* fluorite-type CuAl2 [Fm-3m], spin-orbit: if heavy: r²SCAN with the coupling to phonons Sommerfeld coefficient γ (r2SCAN, SOC-corrected where applicable) 2.42 mJ/(mol K²)
* sulvanite NbCu3Te4, n-type carriers: r²SCAN with spin–orbit coupling (remark: The undoped crystal's own electrons and holes change the coefficient by 10 μV/K or more up to 10¹⁸ per cm³ at 900 K, and the second set's often at heavier doping and lower temperature too. Those values hang on the gap, and on giving electrons and holes the same relaxation time. r2SCAN usually makes a gap too narrow. HSE06 gives these bands a gap of 1.41 eV) S (600 K, doping 1e+18 cm⁻³) -692 μV K⁻¹, S (600 K, doping 1e+19 cm⁻³) -494 μV K⁻¹, S (600 K, doping 1e+20 cm⁻³) -298 μV K⁻¹, S (600 K, doping 1e+21 cm⁻³) -121 μV K⁻¹
* RbGeCl3 [P21/m]: r²SCAN+rVV10 volume 29.6 Å^3/atom [experiment: volume 30.86 Å³/atom (diffraction)]
* intermetallic NiPdPtAl [Pmmm, no. 47]: DFT-r2SCAN magnetic moment per atom 0.20 μB/atom
* Zn2Ba2ClF7 [P21/m, no. 11], n-type carriers: r²SCAN with spin–orbit coupling (PF/τ)_max (300 K) 3.1 ×10¹⁰ W/(m K² s), (PF/τ)_max (600 K) 8.5 ×10¹⁰ W/(m K² s), (PF/τ)_max (900 K) 15 ×10¹⁰ W/(m K² s)
* cobalt rhodium telluride CoRh2Te2 [Ibam, no. 72]: DFT-r2SCAN Co 3d orbital occupancy per atom 7.9, centroid of the occupied Co 3d PDOS (E_F = 0) -1.92 eV, Rh 4d orbital occupancy per atom 8.4, centroid of the occupied Rh 4d PDOS (E_F = 0) -2.43 eV, Te 5s orbital occupancy per atom 1.7, centroid of the occupied Te 5s PDOS (E_F = 0) -12.61 eV
* Sc substituting for Al, Ga or In at the In0.5Al0.5P/In0.5Ga0.5P(001) interface, 1.55×10¹⁴ cm⁻²: DFT-HSE06 energy change on moving the impurity from the main interface site to the Ga site in the bulk of In0.5Ga0.5P 0.02 eV, energy with respect to the main interfacial site when substituting for gallium in the fourth atomic layer of In0.5Ga0.5P 0.02 eV, site energy when replacing gallium in the second atomic layer of In0.5Ga0.5P, with the main interface site taken as zero 0.00 eV, energy change on moving the impurity from the main interface site to the Al site in the bulk of In0.5Al0.5P 0.03 eV
* intermetallic Mg6PdIn [P4/mmm, no. 123]: DFT-r2SCAN unscreened free-electron (Drude) plasma energy 6.49 eV, smallest eigenvalue of the unscreened plasma frequency tensor 6.36 eV, lowest plasmon energy ħω_pl 11.68 eV, plasmonic quality factor −ε_1/ε_2 at 633 nm 1.3, solar absorptance α_s (opaque) 19 %, fraction of daylight transmitted by a 10-nm-thick film 21 %
* Sr3B2S6 [C2/c], Li on Sr's site, site 4e at 0 0.02 0.25: r²SCAN with HSE06 band edges unpaired electron count at charge +1 0.00, unpaired electron count at charge 0 1, unpaired electron count at charge -1 0.00
* TcOs [P-6m2]: DFT-r2SCAN ρλ along the worst axis 6.19 ×10⁻¹⁶ Ω m²
* P42/nmc HfO2(100) on Ia-3 Dy2O3(110): r²SCAN+rVV10 with HSE06 band edges (remark: 4f levels left out) valence band discontinuity ΔE_v (positive if higher in HfO2) 0.289 eV, conduction band discontinuity ΔE_c (positive if higher in HfO2) 1.10 eV
* Sb (0001) (R-3m)/NaCl (100) (Fm-3m) interface: r²SCAN+rVV10 shortest interatomic distance across the interface 3.36 Å, interface dipole 0.122 eV